Simulation summary

| Compound | Symmetry | System | Method | Result | experiment |
|---|---|---|---|---|---|
| Ga2AlAs2N | Pm | - | PW91 | density of states within about 0.4 eV of the Fermi level 0.100 states/eV per atom | - |
| RbAuO3 | Pm-3m | no spin | r2SCAN | formation energy -0.17 eV/atom | - |
| NaSr2O | Cmme | - | r2SCAN | density 2.33 g/cm³; energy above competing phases 52 meV/atom; cohesive energy 3.32 eV/atom; states at Fermi level 0.45 per eV per atom | - |
| baddeleyite-type HfO2 | - | -1.5% biaxial strain in the (001) plane | PET-OMat-S (machine-learned potential) | volume 11.5 Å³/atom | unstrained HfO2 (P21/c): volume = 11.53 Å³/atom (diffraction) |